DFT results

[r²SCAN+U+rVV10] C2H12Fe2N2O10P2 [P21/c]: largest spin moment within a sphere = 4.04 μB, mean spin splitting in the top 1 eV of filled states = 0.033 eV, mean spin splitting in the bottom 1 eV of empty states = 0.007 eV, best other order less best altermagnet = 0.0 meV per magnetic atom
[DFT-LDA] RuAl2 [Cmcm]: density of states within about 0.2 eV of the Fermi level = 0.365 states/eV per atom, energy relative to the I4/mmm structure = 58.73 meV/atom
[r2SCAN meta-GGA] NaNbS6 [Cc]: mean longitudinal polar phonon = 20 meV
[HSE06 hybrid DFT] cubic perovskite BaNbO3: lowest optical phonon at the zone centre (negative if imaginary) = 134.4 cm⁻¹
[r2SCAN meta-GGA] Ni3PtAg5 [Imm2], no spin: density of states within about 0.4 eV of the Fermi level = 0.999 states/eV per atom
[r²SCAN+rVV10 with HSE06 band edges] thorium nitride iodide [P4/nmm], iodine-on-nitrogen antisite defect: transition level above valence band (+2/+1) = 2.96 eV, transition level below conduction band (+2/+1) = 0.75 eV
[r²SCAN+rVV10] Pb(111)–BiOI monolayer interface: unrelaxed work of separation = 0.315 J/m², spacing = 3.60 Å, work function of the contact = 3.81 eV, change of vacuum level on adding the sheet = 0.480 eV
[r2SCAN meta-GGA] Al2O3 glass, magnesium on the aluminum site, site-averaged (remark: the same calculation in HSE06 failed its lab check; a learned potential made the glass): transition level above valence band (0/-1) = 0.24 eV
[r2SCAN meta-GGA] LaMgPd4Ga2 [R-3m]: plasma frequency = 5.11 eV, rms Fermi velocity = 6.42 ×10⁵ m/s, resistivity times mean free path = 12.9 ×10⁻¹⁶ Ω m², lowest plasma frequency = 3.88 eV, highest plasma frequency = 5.62 eV, resistivity times mean free path along best axis = 10.6 ×10⁻¹⁶ Ω m²
[r2SCAN meta-GGA] Ti3VC2Sb2 [P3m1]: interband ε2 (3 eV) = 12, interband ε2 (5 eV) = 14
[r2SCAN meta-GGA] Ni2Pt3 [P-1]: formation energy = -0.09 eV per atom
[r2SCAN meta-GGA] MoTe15O48 [R-3], (11-20) surface: surface energy = 1.34 J/m²
[DFT (PBEsol)] CsCuF6 [R-3] (remark: doubtful: two programs disagree under PBEsol): volume = 16.6 Å³ per atom
[r²SCAN+U] YbUO4 [R-3m]: spin polarisation at Fermi level = -100 %
[r2SCAN meta-GGA] Cu3Au2Ga [Cmmm]: interband ε2 (0.5 eV) = 80, interband ε2 (0.75 eV) = 38, interband ε2 (1 eV) = 23, interband ε2 (1.25 eV) = 13, interband ε2 (1.5 eV) = 9.3, interband ε2 (2 eV) = 6.1
[r2SCAN meta-GGA] Sr8Ni [Fm-3m]: mean Bader charge (Sr) = 0.36 e, mean Bader charge (Ni) = -2.89 e
[r2SCAN meta-GGA] Sc3TlB [Pm-3m]: states at the Fermi level per eV per atom of its element (Sc 3d) = 0.84, states at the Fermi level per eV per atom of its element (Tl 6s) = 0.004, states at the Fermi level per eV per atom of its element (Tl 6p) = 0.84, states at the Fermi level per eV per atom of its element (B 2p) = 0.44
[r²SCAN+rVV10 shifted to the HSE06 gap] trichloroethane [Pnma]: onset of direct absorption at 1 per μm = 6.51 eV, calculated onset above band gap = 0.40 eV, onset of direct absorption at 10 per μm = 6.96 eV, direct absorption at 589 nm = 0.00 per μm, efficiency of an ideal solar cell 0.5 μm thick by direct absorption = 0.0 %
[r2SCAN meta-GGA] YInGaSn [Pmmm]: field gradient Vzz (Y) = 1.57 ×10²¹ V/m², field gradient's asymmetry (Y) = 0.23, field gradient Vzz (In) = 8.71 ×10²¹ V/m², field gradient's asymmetry (In) = 0.38, quadrupole coupling size (In) = 163 MHz, highest NQR line (In) = 26.8 MHz
[r2SCAN meta-GGA] ytterbium trialuminide, (311) slab, around 8 angstroms thick, outermost aluminum swapped out for indium: density of states within about 0.2 eV of the Fermi level = 0.862 states/eV per atom
[r2SCAN meta-GGA] Zr2GaSb3 [P-4m2], Mössbauer hyperfine parameters of 121Sb: mean isomer shift against InSb = 0.62 mm/s
[r2SCAN meta-GGA] ordered Ta0.5Nb0.5W0.5Mo0.5 [F-43m]: volume = 16.7 Å³ per atom
[HSE06 hybrid DFT] CuMnGaS3 [Cm]: electronic permittivity = 5.94, refractive index = 2.44, birefringence = 0.038, reflectance below the gap = 0.175, electronic polarisability = 17.4 Å³ per formula unit
[r²SCAN+rVV10] Sb(01-15) (R-3m)/Ga2Se3(010) (Cc): shortest distance across = 2.76 Å, interface dipole = -0.77 eV
[HSE06 + spin-orbit coupling] AlAs1−xSbx (x = 0.5)/GaSb heterostructure, strained to GaSb (001): electron barrier from the first layer into the second = -0.116 eV, hole barrier from the first layer into the second = -0.614 eV, calculated first layer's gap = 1.320 eV, calculated second layer's gap = 0.589 eV
[r2SCAN meta-GGA] Ti2Ni2GaSb [I-42d]: highest phonon frequency = 314 cm-1, highest longitudinal phonon frequency at gamma = 314 cm-1, mean phonon frequency = 206 cm-1, Debye temperature of the mean phonon frequency = 396 K, widest phonon gap = 0 cm-1, zero point energy = 38.4 meV/atom
[HSE06 hybrid DFT] (110)-oriented ordered Hf0.5Zr0.5O2 surface [I41md], outermost layer 2 O, subsurface HfZr, from the bulk band edges: surface ionization energy = 8.61 eV
[r²SCAN with HSE06 band edges] 4H-SiC(0001) with an Os overlayer (remark: this method failed its lab check): electron barrier = 2.19 eV, hole barrier = 0.94 eV
[r2SCAN meta-GGA] FrIrTeO6 [Imma]: volume = 14.7 Å³ per atom
[r2SCAN meta-GGA] BaPdIrO6 [P312]: volume = 15.2 Å³ per atom
[r²SCAN+rVV10] tantalum tetratelluride [P4/mcc]: volume = 29.4 Å³ per atom; vs experiment: TaTe4 (P4cc): volume = 28.89 Å³/atom (diffraction)
[r²SCAN and r²SCAN+rVV10] SiSeS [C2/m]: electronic permittivity = 4.34, ionic permittivity = 1.18, refractive index = 2.08, birefringence = 0.451, reflectance below the gap = 0.123, electronic polarisability = 9.91 Å³ per formula unit